As measured, Ag5Pb2O6 (P-31m) has a band gap of 0 eV (a metal, no gap). At the r²SCAN level, Ag5Pb2O6 (P-31m) shows a calculated electronic band gap of 0.00 eV. According to r²SCAN, Ag3AsO4 (C2/c) has an elastic tensor component C46 of 5.8 GPa.